DFT results

zircon-type hafnium(IV) silicate by PET-MAD-S 1.6+D3(BJ) (machine-learned potential) -> average volume per atom 10.7 Å^3/atom [experiment: volume 10.73 Å³/atom (diffraction)]
trigonal NaVMoCl6 (space group P312) by GGA-PBE -> maximum local magnetic moment 2.11 Bohr magnetons, μ_0M 0.00 T
SnSiO4 (space group P2) by BLYP -> calculated minimum direct energy gap 2.316 eV
Li3NbO4 (space group P21/m) by r2SCAN+rVV10 -> maximum phonon frequency ω_max at the Gamma point (no NAC) 817 cm^-1, Raman scattering efficiency of the strongest peak in the 120–400 cm⁻¹ range 55.4 10⁻⁹ per cm and steradian, total Raman efficiency S_tot in the 120–400 cm⁻¹ window without LO lines 327.3 10⁻⁹ per cm and steradian, integrated intensity of the strongest Raman peak between 120 and 400 cm⁻¹ relative to the whole spectrum 5 %